| formula | space group | system | functional | remark | result | experimental value |
|---|---|---|---|---|---|---|
| Sr2VN3 | Cmcm, no. 63 | - | DFT-r2SCAN | - | energy above hull 84 meV/atom; cohesive energy 5.04 eV/atom; density 4.40 g/cm³ | - |
| Y5Al4 | C2/m | - | DFT-r2SCAN | - | net moment 0.1 μB/atom | - |
| Pd2I3Br | P-4, no. 81 | - | an optimally tuned hybrid (PBE-based, with a spin-orbit correction) | - | theoretical excess of the least direct gap over the band gap, by the optimally tuned hybrid 0.00 eV | - |
| α-Ga2O3(0001)/YH2 interface | - | - | r²SCAN with HSE06 band edges | this method failed its lab check | electron barrier 0.17 eV; hole barrier 4.46 eV | - |
| Cu2MgO4 | I41/a, no. 88 | at 600 K | DFT-r2SCAN | - | cubic forces at classical thermal displacements percent of harmonic 20; four phonon percent of heat carrying phonons scattering 22; tunnelling percent of conductivity 21 | - |
| C15H8ClNO2 | P-1 | - | r²SCAN+rVV10 | - | elastic constant (C11) 21.7 GPa; elastic constant (C12) 7.4 GPa; elastic constant (C13) 11.3 GPa; elastic constant (C22) 18.9 GPa; elastic constant (C23) 12.0 GPa; elastic constant (C33) 22.4 GPa | - |
| hannebachite (Ca2(SO3)2·H2O) | - | - | DFT-r2SCAN | - | static permittivity 7 | - |
| KNiIO6 (potassium nickel(IV) periodate) | P312, no. 149 | - | DFT-r2SCAN | - | electron Frohlich coupling 4.28; electron polaron binding 204 meV; electron polaron mass 13 m_e; hole Frohlich coupling 4.45; hole polaron binding 215 meV | - |
| In2GaAlN4 | I-4, no. 82 | - | DFT-PBEsol | without LO-TO splitting | top optical phonon 670 cm-1 | - |
| SbAsTeSe2 | R3m, no. 160 | Sn_{As} defect, in the growth that favours it most | r²SCAN+rVV10 with HSE06 band edges | - | formation energy with Fermi level at valence band top (charge -1) 0.62 eV | - |
| LaCu2Ge2 | P4/nmm | - | DFT-r2SCAN | - | theoretical band gap 0.0 eV | - |
| ZnSbN | Cm, no. 8 | - | r²SCAN+rVV10 | - | mean Bader charge (Zn) 0.18 e; mean Bader charge (Sb) -0.16 e; mean Bader charge (N) -0.02 e | - |
| K2Mo2O5(C2O4)2·2H2O | P21/c | - | r²SCAN+U+rVV10 | - | volume 12 Å³/atom | volume 12.91 Å³/atom (150 K, diffraction) |
| Sc6Ag2Al | Immm, no. 71 | - | DFT-r2SCAN | - | plasma frequency 1.80 eV; rms Fermi velocity 1.86 ×10⁵ m/s; resistivity times mean free path 31.4 ×10⁻¹⁶ Ω m²; lowest plasma frequency 1.72 eV; highest plasma frequency 1.89 eV; resistivity times mean free path along best axis 30.5 ×10⁻¹⁶ Ω m² | - |
| VNi5 | C2/m, no. 12 | - | DFT-r2SCAN | the magnetic order is undecided | largest atomic moment 0.25 μB; magnetisation 0.10 T; size of the spin polarisation at Fermi level 23 %; lead of parallel spins over the best other order 0.0 meV per magnetic atom | - |
| AlSn4Se6 | P1 | - | r²SCAN+rVV10 shifted to the HSE06 gap | - | theoretical onset above band gap 0.42 eV; onset of direct absorption at 10 per μm 1.98 eV; direct absorption at 589 nm 16 per μm; efficiency of an ideal solar cell 0.5 μm thick by direct absorption 19.7 % | - |
| NaAlGe | P4/nmm, no. 129 | - | DFT-r2SCAN | - | plasma frequency 1.45 eV; rms Fermi velocity 3.88 ×10⁵ m/s; resistivity times mean free path 106 ×10⁻¹⁶ Ω m²; lowest plasma frequency 0.31 eV; highest plasma frequency 1.76 eV; resistivity times mean free path along best axis 73.2 ×10⁻¹⁶ Ω m² | - |
| Pb2ScTaO6 | P4/mmm | - | DFT-r2SCAN | - | energy of formation -2.6 eV/atom | - |
| HgAl2Te4 | Pc, no. 7 | - | r²SCAN+rVV10 | - | density 5.63 g/cm³; energy above competing phases 5 meV/atom; cohesive energy 3.04 eV/atom | HgAl2Te4 (defect chalcopyrite, I-4): density 5.81 g/cm³ (structure assignment marked uncertain) |
| Sr2ScWO6 | P21/c | - | r²SCAN+U | - | mean Bader basin volume (Sr) 16.0 Å³; mean Bader basin volume (Sc) 8.1 Å³; mean Bader basin volume (W) 9.4 Å³; mean Bader basin volume (O) 13.4 Å³ | - |
| GaAlSb2 | P3m1, no. 156 | - | WC | - | volume 29 Å³/atom | - |
| (101)-oriented Ta4CoBe surface | I422, no. 97 | no spin | DFT-r2SCAN | - | surface energy 2.9 J/m2 | - |
| TlNpO(PO4) | C2/c | - | r²SCAN+U | - | nearest neighbours (P–O) 1.54 Å; nearest neighbours (Np–O) 2.10 Å; nearest neighbours (Tl–O) 2.58 Å | - |
| In3Sn2Bi2 | Immm | - | r²SCAN+rVV10 | - | interband ε2 (3 eV) 11; interband ε2 (5 eV) 2.3 | - |
| NaGaO2 | Pna21 | interstitial Na, in the growth that favours it most | r²SCAN with HSE06 band edges | - | formation energy with Fermi level in mid gap -0.54 eV | - |
| SiCl2F3I | Cmce | - | rVV10 | - | energy of formation -1.9 eV/atom | - |
| CdSiAsP | Cc, no. 9 | holes in the valence band | HSE06+SOC | - | highest power factor over relaxation time (300 K) 21 ×10¹⁰ W/(m K² s); highest power factor over relaxation time (600 K) 47 ×10¹⁰ W/(m K² s); highest power factor over relaxation time (900 K) 63 ×10¹⁰ W/(m K² s) | - |
| FePa6Cl15 | I4/mmm, no. 139 | - | r²SCAN+U+rVV10 | - | volume 30 Å³/atom | - |
| SrNi2S4 | P21/m | Ni 2p3/2 core level | DFT-HSE06 | - | binding energy from the valence band top 850.48 eV | - |
| TbCl2F | C2/c, no. 15 | at 300 K | DFT-r2SCAN | - | frequency below which heat is carried in 100 nm grains (50%) 62 cm-1; frequency below which heat is carried in 100 nm grains (90%) 199 cm-1 | - |
| Ba3BiPd2O9 | C2/c, no. 15 | - | DFT-r2SCAN | has imaginary modes; may be too low, without LO-TO splitting | highest phonon frequency 606 cm-1 | - |
| Ni2Pt | I41/amd, no. 141 | - | r²SCAN+SOC | - | spin magnetisation 0.66 T | - |